| formula | space group | method | volume [Å³ per atom] | observed |
|---|---|---|---|---|
| ZnFeIr2 | Fm-3m, no. 225 | PBEsol | 13 | - |
| CoGe3 | Cmce | r²SCAN | 16 | - |
| CaPd4P2 | Cmmm, no. 65 | r²SCAN | 16 | - |
| AgAlSbS4 | Imma, no. 74 | r²SCAN | 21 | - |
| NbO2 | I41/amd | PET-OMat-S (machine-learned potential) | 12 | NbO2 (I41/a): volume 11.69 Å³/atom (diffraction) |
| Ta2WCo3Ga2As | C222, no. 21 | r²SCAN | 15 | - |
| NaSc2SnO2 | P-3m1 | r²SCAN | 15 | - |
| Ba2CuAgGe6 | Amm2 | LDA | 21 | - |
| TiNiAu2 | Pmmn, no. 59 | r²SCAN | 15 | - |
| Ta2PdSi2 | Immm | LDA | 15 | - |
| MgHgSe2 | I-42d, no. 122 | r²SCAN+rVV10 | 27 | - |
| Mg2Ag4Zn5 | Fmmm, no. 69 | r²SCAN | 18 | - |